According to lab measurements, PrZnAsO (P4/nmm, Z = 2, powder) has a unit cell volume of 146.8 Å³.

According to lab measurements, Na3TiP3NO9 (P213, Z = 4, 298 K, diffraction) has a unit cell volume of 856.9 Å³.

According to lab measurements, Mn2Gd (C15, Fd-3m, Z = 8) has a unit cell volume of 460.8 Å³.

According to lab measurements, Li2Ge4O9 (Pca21, 60 atoms per cell, 150 K, diffraction) has a unit cell volume of 681.7 Å³.

According to lab measurements, PaO2 (fluorite structure, Fm-3m, 12 atoms per cell) has a unit cell volume of 168.2 Å³.

According to lab measurements, PbAu2 (MgCu2 type, Fd-3m, 24 atoms per cell) has a unit cell volume of 500.6 Å³.

In the laboratory, Cs2PdF6 (cubic, Fm-3m, Z = 4) shows a unit cell volume of 731.4 Å³.

According to lab measurements, C (Fd-3m, 8 atoms per cell, diffraction) has a unit cell volume of 45.37 Å³.